DFT results

NaTaTeSe (space group P63mc), temperature: 300 by Boltzmann equation in PET-MAD, on a structure that the potential relaxed and DFT didn't -> coherence fraction κC/κL at 300 K (MLIP, BTE) 2.25 %, MLIP-BTE ratio of four-phonon to total scattering for heat-conducting modes at T = 300 K 9.9 %, Λ at κ_cum/κL = 0.5 (MLP-based phonon BTE, 300 K) 21.6 nm, κph(300 K) along a from Boltzmann transport with a machine-learned force field 6.32 W/m·K, MLIP-BTE κl ∥ b at 300 K 6.32 W/m·K, κph ∥ c (300 K, BTE, ML potential) 1.69 W/m·K
AuCaSi (space group No. 44) by DFT-r2SCAN -> average Bader volume of Ca 13.0 Å³, average Bader volume of Au 27.2 Å³, average Bader volume of Si 19.8 Å³
Ca4H2O5 (space group No. 164) by r2SCAN+rVV10 -> DOS effective mass md* of the conduction band 2.2 mₑ, electron effective density of states (Nc) at 300 K 8.3e+19 cm^-3, splitting between the lowest and second-lowest conduction bands 0.76 eV, effective mass of a hole (m*h) 2.5 mₑ, DOS effective mass m*_DOS (holes) 4.1 mₑ, Nv at 300 K 2.1e+20 cm^-3
Cu2MgSe2 (space group No. 166) by DFT-r2SCAN -> Bader partial charge averaged over Cu sites 0.31 e, Bader partial charge averaged over Mg sites 1.67 e, Bader partial charge averaged over Se sites -1.15 e
Br8H2KSb (space group No. 2) by r2SCAN+rVV10 shifted to the HSE06 gap -> refractive index n (λ → ∞) 1.97, ε∞ 3.90, real refractive index (589 nm) 2.28, birefringence Δn at long wavelengths 0.116, birefringence at 589 nm 0.230, lowest photon energy with direct absorption coefficient α_dir ≥ 1 μm⁻¹ 1.99 eV
LaPb2PtSi (space group No. 107) by AM05 -> E_form -0.46 eV per atom
O3ScV (space group No. 148) by r2SCAN+U -> stiffness matrix element C15 9.7 GPa
Na8O18Si7 (space group No. 166) by DFT-r2SCAN -> Pugh's ratio B/G 1.83, speed of longitudinal sound waves 8.66 km/s, transverse speed of sound 4.87 km/s, average sound velocity 5.42 km/s, characteristic Debye temperature Θ 723 K, κL,min 2.1 W/m·K
AuC2N3 (space group No. 63), under biaxial strain of +1.2% in the (001) plane by HSE06+D3 -> wavenumber of the lowest-lying optical phonon at the Brillouin zone centre (negative if imaginary) 13.16 cm^-1
CoFe2 (space group No. 65) by DFT-r2SCAN -> d ln μ/d ln V of the magnetic moment μ 0.49, bulk modulus B 193 GPa
PON (phosphoryl nitride) (space group No. 155) by GW (G0W0@r2SCAN) -> calculated E_gap 8.44 eV
AgLa2RbS4 (space group No. 63) by r2SCAN+rVV10 -> E_form -1.92 eV per atom
BeHgTe3Zn (space group No. 44) by r2SCAN+rVV10 -> D_calc 6.47 g/cc, energy above the lowest-energy combination of other phases 39 meV/atom, atomisation energy per atom 2.65 eV per atom
C6N6PtZn (space group No. 225) by DFT-r2SCAN -> E_form 0.29 eV per atom
scheelite scandium orthovanadate, under biaxial strain of -1% in the (110) plane by DFT-PBEsol -> average volume per atom 10.2 Å3/atom [experiment: unstrained ScVO4 (I41/amd): volume 11.79 Å³/atom (296 K, diffraction)]
CaAu8Sn3 (space group R3m) by DFT-r2SCAN -> Bader partial charge averaged over Ca sites 1.49 e, Bader partial charge averaged over Au sites -0.35 e, Bader partial charge averaged over Sn sites 0.43 e
Mg7Al3 (space group C2/m) by DFT-r2SCAN -> average Bader volume of Mg 9.2 Å³, average Bader volume of Al 46.2 Å³
Cd4ZnS5 (space group R3m), interstitial H by DD-RSH-CAM -> (1-/1+) thermodynamic transition level above the valence band edge 2.42 eV, (1-/1+) thermodynamic transition level below the conduction band edge 0.36 eV
C38H36 (space group No. 2) by r2SCAN+SOC -> spin splitting ΔEVB 0.00 meV, α (VB spin splitting) 0.00 eV Å, conduction-band spin splitting Δc 0.00 meV, spin-splitting strength α in the conduction band 0.00 eV Å
Zr2PdAs3 (space group P-4m2) by r2SCAN+SOC -> N(E) within ~0.4 eV of EF 0.403 states/eV per atom
TiV4Al (space group Cmmm) by DFT-r2SCAN -> V–V nearest-neighbor distance 2.52 angstrom, NN Ti–V separation 2.71 angstrom, NN V–Al separation 2.71 angstrom
KCdAs (space group P4/nmm) by r2SCAN+rVV10 -> formation energy relative to the convex hull 0.0 meV/atom, atomisation energy per atom 2.33 eV per atom, D_calc 4.65 g/cc
AgIn3Sr2 (space group No. 8) by DFT-r2SCAN -> ħω_p 3.4 eV, square root of the mean-square Fermi velocity 0.50 ×10⁶ m/s, spin-summed Fermi-level DOS 0.52 per eV per atom, dimensionless electron–phonon coupling (EPC) strength λ 0.43, electron-phonon coupling parameter for transport 0.45, phonon energy at 50% of the integrated transport EPC strength λtr 8.6 meV
CsLiSO4 (lithium caesium sulphate) (space group No. 62) by rVV10 -> a 8.565 angstrom, b-axis lattice constant 5.456 angstrom, cell length c 9.606 angstrom [experiment: a = 8.82, b = 5.456, c = 9.456 Å (diffraction, on the paper's own axes)]